## K<sub>2</sub>Nd<sub>2</sub>PaSe<sub>6</sub> (C2/m)
r²SCAN+rVV10 results
E<sub>f</sub>: -1.91 eV per atom

## orthorhombic germanium monosulfide (Pnma), germanium interstitial (Ge<sub>i</sub>)
HSE06 results
remark: further charges may be stable
(+4/+2) level relative to the valence band maximum: 0.06 eV
(+4/+2) level's depth below the conduction band minimum: 1.63 eV
(+2/0) level relative to the valence band maximum: 0.74 eV
(+2/0) level's depth below the conduction band minimum: 0.95 eV

## C<sub>17</sub>H<sub>19</sub>NO<sub>2</sub>S (Cc)
HSE06 results
computed band-gap energy: 3.82 eV

## InGaP<sub>2</sub>(001)–LaPd<sub>5</sub> interface
r2SCAN results
specific interfacial energy: -0.49 J/m^2

## Zn3Al5 (P-1)
r2SCAN results
Zn 3d PDOS per atom integrated over occupied states: 9.9
zinc 3d band centre (filled states only, Fermi level at zero): -8.03 eV
Al 3p PDOS per atom integrated over occupied states: 2.5
aluminum 3p band centre (filled states only, Fermi level at zero): -4.35 eV

## Ba<sub>2</sub>MnPt<sub>3</sub>Sn<sub>4</sub> (P-4m2)
r2SCAN results
computed band-gap energy: 0.00 eV

## CdZnO<sub>2</sub> (P3m1)
r2SCAN results
highest polar longitudinal optical phonon frequency: 571 cm-1

## Ti<sub>4</sub>Ni<sub>2</sub>P<sub>3</sub> (Amm2)
r2SCAN results
Ti 3d partial density of states at the Fermi level per eV per Ti atom: 0.86
Ni 3d partial density of states at the Fermi level per eV per Ni atom: 0.46
P 3p partial density of states at the Fermi level per eV per P atom: 0.062

## Ag2Sc2Te3Se (Pc)
PBEsol results
cell volume per atom: 30.9 Å3/atom

## P4/mmm TiAl(001) deposited on Pmn2<sub>1</sub> Cu<sub>2</sub>MgSiSe<sub>4</sub>(110)
r²SCAN+rVV10 results
shortest interfacial contact distance: 2.53 angstrom
interfacial dipole: -0.06 eV

## BaAu2Ga5 (C2/m)
r2SCAN results
absorption cross section per unit volume of a small sphere in water from 400 to 700 nm: 12 μm²/μm³
absorption cross section per unit volume of a small sphere in water from 700 to 1350 nm: 3.7 μm²/μm³

## MgGe<sub>2</sub>O<sub>5</sub> (P-1), electrons
r²SCAN + spin-orbit coupling results
thermoelectric power at 600 K and a carrier density of 1e+18 cm⁻³: -445 uV/K
thermoelectric power at 600 K and a carrier density of 1e+19 cm⁻³: -252 uV/K
thermoelectric power at 600 K and a carrier density of 1e+20 cm⁻³: -93 uV/K

## Nb3MoSe8 (Pm)
optB86b-vdW results
theoretical density: 6.52 g/cm³
decomposition energy ΔE<sub>d</sub> (compound minus competing phases): 9 meV atom⁻¹
electronic DOS g(E<sub>F</sub>): 0.75 per eV per atom

## K<sub>2</sub>BaAcF<sub>8</sub> (I-4m2)
r2SCAN results
K 3p PDOS per atom integrated over occupied states: 6.0
potassium 3p band centre (filled states only, Fermi level at zero): -8.84 eV
Ba 5p PDOS per atom integrated over occupied states: 5.9
barium 5p band centre (filled states only, Fermi level at zero): -8.00 eV
Ac 6d PDOS per atom integrated over occupied states: 0.8
actinium 6d band centre (filled states only, Fermi level at zero): -1.42 eV

## La2Cu2Au3 (C2/m)
r2SCAN results
electronic density of states near the Fermi level (within about 0.2 eV): 0.567 states/eV per atom

## TaNbCS<sub>2</sub> (P3m1)
HSE06 results
computed E<sub>g</sub>^SOC: 0.00 eV

## C<sub>10</sub>H<sub>14</sub>O<sub>4</sub>Pt (P-1), (001) biaxial strain, ε = -0.8%
r²SCAN+D3(BJ) results
ΔE vs. the undeformed cell: 0.084 meV atom⁻¹
average in-plane normal stress (+ tensile, − compressive): -0.221 GPa

## Ba<sub>7</sub>Zr(BO<sub>3</sub>)<sub>6</sub> (R-3), nitrogen replacing oxygen (N<sub>O</sub>), Wyckoff site 18f, x = 0.04, y = 0.15, z = 0.38
r²SCAN with HSE06 band edges results
zero-phonon line (ZPL) for electron capture at q = 0: 3.62 eV
lattice relaxation energy for electron capture by the 0 charge state: 1.23 eV
mean phonon energy ħω for electron capture at q = 0: 74 meV
HR factor S, lower limit (e⁻ capture, charge state 0): 16.6
emission peak energy for radiative electron capture in charge state 0: 2.39 eV

## Nb<sub>5</sub>Ga<sub>2</sub>As (I4/mcm)
r2SCAN results
Nb 4d partial density of states at the Fermi level per eV per Nb atom: 0.36
Ga 4s partial density of states at the Fermi level per eV per Ga atom: 0.003
Ga 4p partial density of states at the Fermi level per eV per Ga atom: 0.054
As 4s partial density of states at the Fermi level per eV per As atom: 0.006
As 4p partial density of states at the Fermi level per eV per As atom: 0.033

## RuIn<sub>2</sub> (P4/mmm)
r²SCAN+SOC results
E<sub>f</sub>: -0.17 eV per atom

## GeRuS (Pmn2<sub>1</sub>), 300 K
r2SCAN results
frequency at 50% cumulative lattice thermal conductivity: 75 cm-1
frequency at 90% cumulative lattice thermal conductivity: 122 cm-1

## Ti<sub>5</sub>NbC<sub>2</sub>N<sub>4</sub> (P3m1), neutral carbon-site vacancy (V<sub>C</sub>) (site 2 of 2), supercell size: 48 atoms, reference: pure elements
r2SCAN results
energy of formation: 1.33 eV

## PrErH<sub>2</sub>Cl<sub>4</sub> (P-6m2), oxygen replacing chlorine (O<sub>Cl</sub>), 2i site at (2/3, 1/3, 0.14)
r²SCAN+rVV10 with HSE06 band edges results
unpaired electron number in the q = +1 state: 0.00
unpaired electron number in the q = 0 state: 1
unpaired electron number in the q = -1 state: 0.00

## Ni<sub>6</sub>Si<sub>2</sub>P (P-62m)
r2SCAN results
absorption cross section per unit volume of a small sphere in water from 400 to 700 nm: 16 μm²/μm³
absorption cross section per unit volume of a small sphere in water from 700 to 1350 nm: 3.2 μm²/μm³

## rock-salt lanthanum nitride (Fm-3m)
r2SCAN results
E<sub>f</sub>: -1.53 eV per atom
expt.: formation enthalpy -316.9 kJ/mol (powder, 298 K, oxide melt solution calorimetry)

## In<sub>2</sub>Al<sub>5</sub>N<sub>4</sub>As<sub>3</sub> (R3m)
r2SCAN results
E<sub>f</sub>: -0.67 eV per atom

## ReAlGe (I4mm)
Meep, on r²SCAN+rVV10 with the gap of HSE06 results
flat-lens zone efficiency η under 633 nm illumination: 16.9 %

## Zr<sub>3</sub>Mn<sub>8</sub>Al (Cm)
r2SCAN results
magnetic moment: 0.01 μ_B/atom

## Na2PdF4 (P21/c)
r2SCAN results
K<sub>0</sub>: 44 GPa

## WPt<sub>5</sub> (P-62m), under 4.5 GPa
EAM (force field) results
lowest Γ-point phonon frequency excluding acoustic modes (imaginary reported as negative): 59.11 cm-1

## Sb<sub>6</sub>TeO<sub>12</sub> (R-3)
PBEsol results
E<sub>f</sub>: -1.30 eV per atom

## K<sub>2</sub>Tl<sub>3</sub>InCl<sub>6</sub> (C2/m)
r²SCAN+rVV10 results
V<sub>zz</sub>(K): -0.142 ×10²¹ V/m²
EFG asymmetry (K): 0.80
absolute value of the nuclear quadrupole coupling constant of potassium: 0.207 MHz
highest-frequency K NQR line: 0.114 MHz
V<sub>zz</sub>(In): 0.85 ×10²¹ V/m²
EFG asymmetry (In): 0.36